DFT results

Task: estimate the DD-RSH-CAM with spin-orbit coupling result for ordered Mg0.5Zn0.5O (Pna2_1, orthorhombic).
Answer: calculated energy gap 5.73 eV
In experiments on Mg0.5Zn0.5O (alloy, P63mc), the band gap is 4.5 eV (film).